Simulation summary

orthorhombic Pd2CoSe4 [#74] | DFT (r2SCAN) | abs. cross section per particle volume (small sphere in water, 400–700 nm): 17 μm²/μm³ | abs. cross section per particle volume (small sphere in water, 700–1350 nm): 5.5 μm²/μm³
tetragonal Sn5Ag3Ba2 [#115] | DFT (r2SCAN) | average Bader volume per Ba atom: 29.4 Å3 | average Bader volume per Ag atom: 24.8 Å3 | average Bader volume per Sn atom: 31.1 Å3
monoclinic TiSrO3 [#11], T/K = 300 | DFT (r2SCAN) | median speed of heat-carrying phonons along the highest-κ direction: 2.8 km s⁻¹ | median phonon scattering time for heat-carrying modes in the direction of best heat conduction: 4.7 ps
Fddd RuAl2(001) on Pn-3m SiC2N4(111) | r2SCAN+rVV10 with HSE06 band edges | valence band step from SiC2N4 to RuAl2: 3.14 eV | conduction band step from SiC2N4 to RuAl2: -1.82 eV
triclinic MnNi3Li3O8 [#2] | r2SCAN+U | mean atomic volume: 9 Å3/atom
langasite-type HfGa5La3O14, T/K = 300 | DFT (r2SCAN) | κ_lat (a axis): 1.2 W/m-K | lattice thermal conductivity along the b axis: 1.2 W/m-K | lattice thermal conductivity along the c axis: 1.8 W/m-K
monoclinic Cu2CsBrCl2 [#11] | r2SCAN + spin-orbit coupling | hole-band spin splitting: 0.00 meV | valence-band spin-splitting strength α_v: 0.00 eV Å | magnitude of the conduction-band spin splitting: 0.00 meV | SOC-induced spin-splitting parameter α (conduction band): 0.00 eV Å
rhombohedral Ta2CSe2 [#166] | r2SCAN+rVV10 | ρλ figure of merit along the worst transport axis: 272 ×10⁻¹⁶ Ω m²
Zn0.625Cd0.375S0.5625Se0.4375/In0.125Al0.875As0.6875P0.3125 on Ge(110) | HSE06 + spin-orbit coupling (remark: this method failed a lab check: barrier for electrons) | conduction band step from Zn0.625Cd0.375S0.5625Se0.4375 to In0.125Al0.875As0.6875P0.3125: 0.401 eV
delafossite AlAgO2 [#166], (0001) biaxial strain, ε = +1% | LAK | calculated bandgap energy: 1.9 eV; vs lab value: unstrained AlAgO2 (R-3m): optical gap = 3.6 eV (powder, diffuse reflectance)
hexagonal Sn4Pd6La [#187] | DFT (r2SCAN) | formation energy: -0.7 eV/atom
stannite SnCoCu2Se4, Sn-site vanadium, 1-in-4 replacement | DFT (r2SCAN) (remark: doubtful: the moment doesn't fit the electron count, so bands are partly filled on this k-mesh) | total spin moment per cell: 1.207 μ_B | maximum spin magnetic moment on a single atom: 2.333 μ_B
tetragonal V4SrK2O12 [#125] | r2SCAN + spin-orbit coupling | hole-band spin splitting: 0.00 meV | valence-band spin-splitting strength α_v: 0.00 eV Å | magnitude of the conduction-band spin splitting: 0.00 meV | SOC-induced spin-splitting parameter α (conduction band): 0.00 eV Å
monoclinic Sn3AlSr [#12] | DFT (r2SCAN) | abs. cross section per particle volume (small sphere in water, 400–700 nm): 11 μm²/μm³ | abs. cross section per particle volume (small sphere in water, 700–1350 nm): 3.4 μm²/μm³
spinel Al2CdS4, hole carriers | r2SCAN + spin-orbit coupling | S at carrier concentration 1e+18 cm⁻³ and T = 900 K: 791 μV/K | S at carrier concentration 1e+19 cm⁻³ and T = 900 K: 592 μV/K | S at carrier concentration 1e+20 cm⁻³ and T = 900 K: 394 μV/K | S at carrier concentration 1e+21 cm⁻³ and T = 900 K: 197 μV/K
monoclinic VNaCsCl6 [#5] | r2SCAN+U+rVV10 shifted to the HSE06 gap | calculated absorption threshold measured from the band-gap energy: 0.12 eV | direct absorption edge (α = 10 μm⁻¹): 3.31 eV | α_dir(589 nm): 0.00 per μm | ideal PCE at 0.5 μm absorber thickness (direct transitions only): 7.7 %